Simulation summary

Q: What does HSE06 hybrid DFT give for calcite-type magnesium carbonate?
A: The calculated E_g (direct) is 7.69 eV.

Q: What does HSE06 hybrid DFT give for (PI3)(P3I5)(NH3)2 (P1)?
A: The calculated E_g (direct) is 2.05 eV.

Q: What does HSE06 hybrid DFT give for SrGeP2S6 (P21)?
A: The calculated E_g (direct) is 3.19 eV.

Q: What does HSE06 hybrid DFT give for Rb2PdClF3 (P1)?
A: The calculated E_g (direct) is 4.03 eV.

Task: estimate the r2SCAN meta-GGA result for Ta2N3F (C2/m).
Answer: calculated E_g (direct) 2.30 eV

Task: estimate the HSE06 hybrid DFT result for Nd2Ti4O11 (C2/c) (remark: 4f levels left out).
Answer: calculated E_g (direct) 4.92 eV

Task: estimate the HSE06 hybrid DFT result for Si3P2 (C2/m).
Answer: calculated E_g (direct) 2.04 eV

Task: estimate the r2SCAN+rVV10 result for LiLaTe2 (R-3m).
Answer: calculated E_g (direct) 2.28 eV

Q: What does HSE06 hybrid DFT give for potassium tetrabromopalladate(II) (K2PdBr4) (P4/mmm)?
A: The calculated E_g (direct) is 2.52 eV.
In experiments on it, the optical gap is 1.82 eV (single crystal, 8 K, optical absorption).

Q: What does HSE06 hybrid DFT give for BaLu2S4 (Cmcm)?
A: The calculated E_g (direct) is 2.42 eV.

Q: What does HSE06 hybrid DFT give for Cs3Li2SnAs3 (P-62m)?
A: The calculated E_g (direct) is 1.61 eV and the calculated electronic band gap E_g with SOC included is 1.44 eV.

Task: estimate the HSE06 hybrid DFT result for cesium selenide (Cs2Se) (Fm-3m).
Answer: calculated E_g (direct) 3.29 eV

Q: What does HSE06 hybrid DFT give for Ca2CdBiAs (Cmc21)?
A: The calculated E_g (direct) is 0.86 eV, the density is 5.48 g/cc and the ΔE vs. competing phases is 5 meV per atom.

Task: estimate the HSE06 hybrid DFT result for barium sulfate (BaSO4) (Fm-3m).
Answer: calculated E_g (direct) 5.09 eV, density 3.63 g/cc and ΔE vs. competing phases 295 meV per atom
In experiments on BaSO4 (Pnma), the density is 4.49 g/cm³ (298 K).

Q: What does r2SCAN meta-GGA give for HgCdO2 (C2/m)?
A: The calculated E_g (direct) is 0.97 eV.

Task: estimate the r2SCAN meta-GGA result for InOsO4 (P-421m).
Answer: calculated E_g (direct) 0.36 eV

Task: estimate the HSE06 hybrid DFT result for Cs2Hg2ZnPo4 (C222).
Answer: calculated E_g (direct) 0.22 eV

Q: What does r2SCANh give for Lu3Hf4Nb3O20 (C2/c)?
A: The calculated E_g (direct) is 5.15 eV, the density is 8.86 g/cc and the ΔE vs. competing phases is 26 meV per atom.

Task: estimate the HSE06 hybrid DFT result for CsH2PO4 (P21).
Answer: calculated E_g (direct) 7.16 eV

Task: estimate the r2SCAN+rVV10 result for SrSnGeSe3S (P21/m).
Answer: calculated E_g (direct) 1.10 eV

Q: What does r2SCAN meta-GGA give for MgBeSi2N4 (Pc)?
A: The calculated E_g (direct) is 5.86 eV.

Task: estimate the HSE06 hybrid DFT result for CsTlF3 (R-3).
Answer: calculated E_g (direct) 3.99 eV

Q: What does HSE06 hybrid DFT give for HgInCl4 (P-1)?
A: The calculated E_g (direct) is 3.85 eV.

Task: estimate the HSE06 hybrid DFT result for Rb2PtC2 (P-3m1).
Answer: calculated E_g (direct) 1.81 eV

Q: What does HSE06 hybrid DFT give for CsKAlF5 (Pmmm)?
A: The calculated E_g (direct) is 8.27 eV.

Task: estimate the HSE06 hybrid DFT result for 2H-WSeS (P63mc).
Answer: calculated E_g (direct) 2.10 eV
In the lab, WSeS (alloy, P63/mmc) shows an optical gap of 1.77 eV (1 layer, micro-photoluminescence peak).

Task: estimate the HSE06 hybrid DFT result for ScInO3 (R3c).
Answer: calculated E_g (direct) 4.44 eV

Task: estimate the HSE06 hybrid DFT result for NaB3C (Pnma).
Answer: calculated E_g (direct) 2.01 eV

Q: What does r2SCAN+rVV10 give for CsLiRe2O8 (P-3)?
A: The calculated E_g (direct) is 4.90 eV.

Q: What does r2SCAN meta-GGA give for RaO2 (I4/mmm)?
A: The calculated E_g (direct) is 2.99 eV.

Q: What does HSE06 hybrid DFT give for Pb2(BO3)I (P321)?
A: The calculated E_g (direct) is 4.05 eV.

Task: estimate the HSEsol result for CsCdF3 (Pm-3m).
Answer: calculated E_g (direct) 6.70 eV, density 5.74 g/cc and ΔE vs. competing phases -16 meV per atom
Measurements on it find a density of 5.639 g/cm³ (perovskite (cubic), 298 K, X-ray).